Calculations on SnSi6C3 in Cm with r²SCAN yield a lattice parameter a of 12.68 Å, a b of 2.892 Å, a c of 9.091 Å, a density ρ of 3.871 g/cm^3, a nearest-neighbor distance averaged over all atoms of 1.937 Å and an angle between the a and c axes of the conventional cell of 123.7 °.

With PET-MAD-S 1.6 (machine-learned potential), we obtain for AlN (-1% biaxial strain in the (0001) plane) a volume of 10.3 Å³ per atom. In experiments on unstrained AlN (P63mc), the volume is 10.43 Å³/atom (diffraction).

With LDA, we obtain for KF in No. 225 an arithmetic mean of the Voigt and Reuss shear moduli of 21.16 GPa, an E_Hill of 54.75 GPa, a stiffness matrix element C11 of 97.84 GPa, a stiffness matrix element C12 of 17.48 GPa, a stiffness matrix element C44 of 13.36 GPa and a highest Gamma-point phonon wavenumber of the calculated cell of 230.7 cm⁻¹. Measurements on KF (Fm-3m) find a shear modulus of 16.4 GPa (single crystal, Voigt-Reuss-Hill average of single-crystal constants), a Young's modulus of 41 GPa, a C11 of 65.6 GPa (NaCl type, single crystal, 298 K), a C12 of 14.6 GPa (NaCl structure, single crystal, 298 K, adiabatic, ultrasonic) and a C44 of 12.81 GPa (B1, single crystal, 298 K, adiabatic).

With r²SCAN, we obtain for SrCu2O3 in Cmmm a density ρ of 5.51 g/cm^3, a formation energy with respect to competing phases of 0 meV/atom and a crystal binding energy relative to isolated atoms of 4.56 eV/atom.

Calculations on OsC2O2I3 in No. 8 with r2SCAN+D3 yield a crystal lattice energy of 172.4 kJ/mol.

With r²SCAN, we obtain for La2AcNpO8 in No. 11 a density ρ of 7.14 g/cm^3, a formation energy with respect to competing phases of 104 meV/atom and a crystal binding energy relative to isolated atoms of 6.55 eV/atom.

With r²SCAN, we obtain for RuAgCu2 in P3m1 a lowest zone-center optical phonon frequency (negative if imaginary) of 60.41 cm⁻¹.

Calculations on Ni2Zn3 in P21/m with r²SCAN yield a formation energy of -0.20 eV/atom.

With GGA-PBE, we obtain for FeCoNi in No. 107 (at 12 GPa) a lattice parameter a of 2.445 Å, a c of 10.61 Å, a density ρ of 9.084 g/cm^3, a nearest-neighbor distance averaged over all atoms of 2.444 Å, a minimum distance from Fe to its nearest neighbors of 2.445 Å and a maximum distance from Fe to its first-shell neighbors of 2.490 Å.

Calculations on Li2Co3SbO8 in No. 166 with r2SCAN+U yield a theoretical minimum direct band gap of 2.59 eV.

Calculations on H2SO4 in No. 15 with r2SCAN+D4 yield a density ρ of 2.20 g/cm^3 and a formation energy with respect to competing phases of -32 meV/atom.

With GGA-PBEsol, we obtain for GaAl2P3 in No. 119 a volume of 20.4 Å³ per atom.

With r2SCAN+rVV10, we obtain for Ca2CrSiN4 in No. 5 a formation energy of -1.21 eV/atom.

Calculations on AlB2-type VB2 with GGA-PBEsol yield a volume of 7.7 Å³ per atom. In experiments on it, the volume is 7.82 Å³/atom (diffraction).

Calculations on LiMgNiSi in No. 216 with r²SCAN yield a density ρ of 3.88 g/cm^3, a crystal binding energy relative to isolated atoms of 3.48 eV/atom and a DOS at E_F of 0.32 per eV per atom.

With GGA-PBE, we obtain for LaAuCd in No. 189 a net magnetization of 0.00 Bohr magnetons per atom.